Calculated properties

CaAuAs (space group P63/mmc), holes by r²SCAN with spin–orbit coupling (remark: The undoped crystal's own electrons and holes change the coefficient by 10 μV/K or more up to 10²⁰ per cm³ at 300 K, up to 10²⁰ at 600 K and up to 10²⁰ at 900 K, and the second set's often at heavier doping and lower temperature too. Those values hang on the overlap, and on giving electrons and holes the same relaxation time. r2SCAN can close a real gap) -> 900 K Seebeck coefficient when doped to 1e+18 carriers per cubic centimeter 6 uV/K, 900 K Seebeck coefficient when doped to 1e+19 carriers per cubic centimeter 8 uV/K, 900 K Seebeck coefficient when doped to 1e+20 carriers per cubic centimeter 24 uV/K, 900 K Seebeck coefficient when doped to 1e+21 carriers per cubic centimeter 44 uV/K
linarite (PbCu(SO4)(OH)2) by r²SCAN+U+rVV10 -> E_form -1.36 eV atom⁻¹
LaPd2Au3 (space group P6/mmm, no. 191) by r2SCAN meta-GGA -> absorption cross section per unit volume of a small sphere in water from 400 to 700 nm 18 μm²/μm³, absorption cross section per unit volume of a small sphere in water from 700 to 1350 nm 5.1 μm²/μm³
LuCuO2 (space group P6_3/mmc, no. 194) by r2SCAN meta-GGA -> Lu c-axis RMS displacement at 298 K 0.105 Å, rms thermal displacement of Lu atoms normal to the c axis at 298 K 0.065 Å, Cu c-axis RMS displacement at 298 K 0.072 Å, rms thermal displacement of Cu atoms normal to the c axis at 298 K 0.132 Å, O c-axis RMS displacement at 298 K 0.076 Å, rms thermal displacement of O atoms normal to the c axis at 298 K 0.086 Å
BiAlTeCl4 (space group I-4, no. 82) by r²SCAN+rVV10 -> average volume per atom 30.5 Å3/atom [experiment: volume 30.81 Å³/atom (diffraction)]
C6H8Cu2I2N2 (space group P-1, no. 2) by r²SCAN+rVV10 -> second-order elastic constant C11 21.1 GPa, second-order elastic constant C12 11.5 GPa, second-order elastic constant C13 10.9 GPa, second-order elastic constant C22 31.8 GPa, second-order elastic constant C23 13.9 GPa, second-order elastic constant C33 32.1 GPa
YMgNi2Ge2 (space group P-3m1, no. 164) by r2SCAN meta-GGA -> electric field gradient V_zz at Ni 2.01 ×10²¹ V/m², electric field gradient asymmetry η at the nickel nucleus 0.00, unsigned quadrupole coupling constant (QCC) of Ni 7.88 MHz, highest NQR transition frequency for Ni 3.94 MHz, electric field gradient V_zz at Ge 6.49 ×10²¹ V/m², electric field gradient asymmetry η at the germanium nucleus 0.00
TaVO4 (space group Pmc21) by MACE-MPA-0 (machine-learned potential) -> bulk modulus K 98 GPa